Calculations on TiAgAl₂ in No. 119 with GGA-PBEsol (remark: without LO-TO splitting) yield a maximum zone-center phonon frequency (no LO-TO splitting) of 322 cm^-1.
With GGA-PBEsol, we obtain for anatase hafnium oxide (remark: doubtful) an α_V/3 (300 K) of 1.409 ×10⁻⁶ K⁻¹ and a Grüneisen constant γ at room temperature of 0.355. Experiment gives HfO2 (phase not stated) a linear thermal expansion coefficient of 5.9 10⁻⁶/K.
Calculations on cristobalite-type BAsO4 in I-4 with MACE-MPA-0 (machine-learned potential) yield a V/N of 12.3 Å³/atom. As measured, it has a volume of 11.26 Å³/atom (diffraction).
Calculations on NiAs-type IrSn in No. 194 with GGA-PBEsol yield a lattice parameter a of 3.980 angstrom, a lattice constant c of 5.595 angstrom, a D_calc of 13.45 g/cm3, a mean nearest-neighbour distance of 2.690 angstrom, a minimum first-shell coordination distance d_min of Ir of 2.690 angstrom and a longest Ir bond length in the first coordination shell of 2.798 angstrom. Measurements on it find a = 3.988, c = 5.567 Å (NiAs type).
Calculations on Hf5Tc2Ni3Sb5 in C2 with r²SCAN yield a net spin moment of 0.00 μB/atom.
Calculations on wolframite-type ScNbO4 in P2/c (temperature: 300) with r²SCAN yield a c-axis phonon thermal conductivity κ_ph at room temperature (Boltzmann transport equation, r²SCAN meta-GGA) of 10.80 W/m-K.
With HSE, we obtain for Ba2BeTiO5 in Imm2 a theoretical band gap of 3.25 eV.
Calculations on PbSnBr₄ in No. 26 with r2SCAN+rVV10 yield a D_calc of 5.88 g/cm3, a signed distance to the hull of all other phases (positive above) of 7 meV per atom and an energy of cohesion of 3.02 eV per atom.
With r²SCAN, we obtain for antifluorite lithium telluride a D_calc of 3.40 g/cm3, a signed distance to the hull of all other phases (positive above) of -254 meV per atom and an energy of cohesion of 3.00 eV per atom. When it is measured, the density is 3.39 g/cm³ (fluorite, X-ray) and the cohesive energy is 2.97 eV per atom (heats of formation).
Calculations on CsNb₉Se₁₈ in No. 164 (wavelength: 555, thickness: 200) with r²SCAN yield a smallest principal value of ħω_p of 0.12 eV, an intermediate-to-maximum principal plasma frequency ratio of 1, an optical reflectance for 555 nm light of 30 %, a −ε_1/ε_2 at 555 nm of 0.00, a lightness in CIE L*a*b* colour space of 61 and a CIELAB a* of 2.
Calculations on BaPb3Se4 in Pm-3m with HSE (remark: doubtful: it includes the strain energy of another functional's geometry) yield an enthalpy of mixing ΔH_mix from the Fm-3m end members BaSe and PbSe of 40.03 meV per atom.
Calculations on LuScSi₂O₇ in No. 5 with GGA-PBEsol yield a theoretical band gap of 4.53 eV.
Calculations on Gd₃Au₃Sb₄ in No. 220 with r2SCAN+rVV10 yield a theoretical band gap of 0.68 eV.
With r2SCAN+rVV10, we obtain for double perovskite strontium copper tungstate a maximum local moment m_max of 0.70 μ_B. As measured, Sr2CuWO6 (I4/m) has an ordered moment of 0.57 μB (for Cu, 3 K, high-flux neutron powder diffraction).
Calculations on Zr₅Rh₃H in No. 193 with r²SCAN yield a net spin moment of 0.00 μB/atom.
Calculations on Mg2ZnO3 in I4/mmm (+0.75% biaxial strain in the (001) plane) with PBE+D3(BJ) yield a hole conductivity effective mass (directional harmonic mean) of 0.867 m₀, an energy difference ΔE with respect to the unstrained lattice of 0.892 meV per atom and an average of the two in-plane principal stresses (tension taken as positive) of 2.211 GPa.
Calculations on LiRhZn₂ in No. 225 with r²SCAN yield a D_calc of 7.55 g/cm3, an energy of cohesion of 2.92 eV per atom and a N(E_F) of 0.29 per eV per atom.
Calculations on LiInI2 in I41/amd with r2SCAN+rVV10 yield a D_calc of 4.47 g/cm3, a signed distance to the hull of all other phases (positive above) of 77 meV per atom and an energy of cohesion of 2.65 eV per atom.
With r²SCAN, we obtain for Ti2AlN in P63/mmc (at 15 GPa) a theoretical band gap of 0.00 eV. When Ti2AlN (MAX phase, P63/mmc) at ambient pressure is measured, the band gap is 0 eV (a metal, no gap).
Calculations on TiAl2 in I4/mmm with GGA-PBE yield an E_form of -0.25 eV per atom.
With revTPSS, we obtain for ramsdellite TiO2 in Pnma a theoretical minimum direct energy gap of 2.746 eV. Experimentally, TiO2 (anatase, I41/amd) has a smallest direct gap of 3.5 eV.
Calculations on NiBi2 in C2/m with r2SCAN+rVV10 yield a D_calc of 10.98 g/cm3, a signed distance to the hull of all other phases (positive above) of 46 meV per atom, an energy of cohesion of 3.29 eV per atom and a N(E_F) of 0.59 per eV per atom.
With r2SCAN+rVV10, we obtain for K₄CdP₂ in No. 166 a D_calc of 2.22 g/cm3, a signed distance to the hull of all other phases (positive above) of -46 meV per atom and an energy of cohesion of 2.19 eV per atom.
Calculations on Bi₂OS₂ in No. 129 with r2SCAN+rVV10 yield a lowest zone-centre optical mode frequency of 25 cm^-1, a highest zone-centre vibrational frequency including the LO shift of 513 cm^-1 and an average frequency of the IR-active modes of 56 cm^-1.